We ran r²SCAN on an Y₂AlGe₃(001) slab in Pnma, orthorhombic (Y-terminated, with Ge beneath) and found that its E_vac − E_F is 4.02 eV.
We ran AMSET without the carriers' screening of phonons (r²SCAN's bands fitted to HSE06's, with spin-orbit coupling) on AuAlSiTe₄ in I4̄, tetragonal (temperature: 600, bands: hse06, carriers: holes, doping: 19) and found that its thermoelectric power from AMSET for 10¹⁹ holes/cm³ at 600 K is 286 uV/K, its p-type PF_max (AMSET, 600 K) is 14.6 μW/(cm K²), its p-type PF_max (AMSET, best axis, 600 K) is 15.4 μW/(cm K²), its best-to-worst-axis S²σ ratio at 600 K from AMSET, at the hole concentration that maximises the best-axis S²σ is 1.2 and its figure of merit zT at 600 K and optimal hole doping, using an assumed value of κ_l is 0.52.
We ran HSE on a neutral missing Ca atom (next to 1 Ca, 3 La and 12 Ni) in Ca₃LaNi₈ in R3m, rhombohedral (36-atom cell) and found that its density of states N(E) averaged over approximately E_F ± 0.4 eV is 0.433 states/eV per atom.
When Sr₂Ir₄GaSn₃ in P4̄m2, tetragonal is calculated with r²SCAN, the density of states at the Fermi level with spin-orbit coupling is 0.45 per eV per atom.
When cubic K2SiF6 in Fm-3m is calculated with HSE, the calculated band-gap energy is 9.91 eV. In the lab, K2SiF6 (Fm-3m) shows an optical gap of 9.6 eV (powder, 7.3 K, exciton peak in synchrotron VUV luminescence excitation spectrum).
We ran r²SCAN + SOC on electrons in chalcopyrite CdSiAs2 in I-42d and found that its maximum PF/τ at 300 K is 11 ×10¹⁰ W/(m K² s), its maximum PF/τ at 600 K is 40 ×10¹⁰ W/(m K² s) and its maximum PF/τ at 900 K is 79 ×10¹⁰ W/(m K² s).
We ran r²SCAN on La₂Co₃IrP₄ in P4̄m2, tetragonal and found that its mean Bader charge on lanthanum atoms is 1.55 e, its mean Bader charge on cobalt atoms is 0.04 e, its mean Bader charge on iridium atoms is -0.65 e and its mean Bader charge on phosphorus atoms is -0.64 e.
We ran r²SCAN+rVV10 on AgCu₂SbS₄ in I4̄2m, tetragonal and found that its E_form is -0.26 eV atom⁻¹.
When NaMg₂TiF₈ in Cmmm, orthorhombic is calculated with r²SCAN+U, the site-projected magnetic moment of Ti is 0.72 μB.
We ran r²SCAN on CaLa3Ni8 in R3m and found that its electric field gradient (EFG) V_zz at calcium nuclei is -0.15 ×10²¹ V/m², its EFG asymmetry (Ca) is 0.00, its magnitude of the Ca quadrupole coupling constant is 0.150 MHz and its max. NQR freq. (Ca) is 0.032 MHz.
We ran GGA-PBEsol on the (001) surface of PdNi2P in Cmcm (6.5 Å film) and found that its E_vac − E_F is 4.12 eV.
We ran r²SCAN on MgZrRhAl in F-43m (at 300 K) and found that its phonon frequency below which 50% of the heat is carried is 73 cm⁻¹ and its phonon frequency below which 90% of the heat is carried is 155 cm⁻¹.
We ran r²SCAN + SOC on mobile electrons in Y₄Al₄O₁₁ in Pm, monoclinic and found that its thermoelectric power at 600 K and a carrier density of 1e+18 cm⁻³ is -695 uV/K, its thermoelectric power at 600 K and a carrier density of 1e+19 cm⁻³ is -497 uV/K, its thermoelectric power at 600 K and a carrier density of 1e+20 cm⁻³ is -301 uV/K and its thermoelectric power at 600 K and a carrier density of 1e+21 cm⁻³ is -120 uV/K.
We ran r²SCAN on HfPt₈ in I4/mmm, tetragonal and found that its EFG asymmetry (Hf) is 0.00.
We ran r²SCAN on MgSnTeO6 in P321 and found that its mean on-site interatomic force constant (IFC) for Mg is 126 N/m, its mean on-site interatomic force constant (IFC) for Sn is 426 N/m, its mean on-site interatomic force constant (IFC) for Te is 781 N/m and its mean on-site interatomic force constant (IFC) for O is 253 N/m.
We ran r²SCAN+D3(BJ)-ATM on Na₂ScAsS₄ in P2/m, monoclinic (remark: without LO-TO splitting) and found that its maximum zone-center phonon frequency (no LO-TO splitting) is 330 cm⁻¹.